Formula; Space group; Case; Functional; Cell volume per atom [Å³/atom]; expt.
La4PdSe2S; P2/m; -; r2SCAN+rVV10; 27.4; -
Co3Ni2Pd; C2/m; -; r²SCAN; 11.5; -
La6Ag2CN; P21/c; -; r²SCAN; 26.8; -
Ba2NiAlN3; P-1; -; r²SCAN; 20.0; -
ScPtNiCu; Pmmm; -; rMS-RPBEl; 14.0; -
Sc3MgHf; P2_1/m; -; r²SCAN; 23.7; -
HfRh6Sb; P4/mmm; -; r²SCAN; 15.1; -
In4As3S; I-42m; -; r2SCAN+rVV10; 28.6; -
mercuric telluride; F-43m; +3% uniaxial strain along [111]; PBEsol; 35.1; unstrained HgTe (F-43m): volume 33.85 Å³/atom (diffraction)
UBiTe; P4/nmm; -; MACE-MPA-0 (machine-learned potential); 29.9; -
Pt4MgGa5; Cm; -; PET-OMat-S (machine-learned potential); 17.1; -
Sc(AsF6)F2; P-1; -; r2SCAN+rVV10; 15.2; -
Fe3Pt; Pm-3n; spins parallel; AM05; 12.6; Fe3Pt (Pm-3m): volume 14.49 Å³/atom (diffraction)
cubic K2LiAlF6; -; -; r²SCAN; 11.9; volume 12.06 Å³/atom (diffraction)
Ni5CdP; P4/mmm; -; r2SCAN+rVV10; 12.0; -
KLi2AcSb2; P-3m1; -; r2SCAN+rVV10; 29.9; -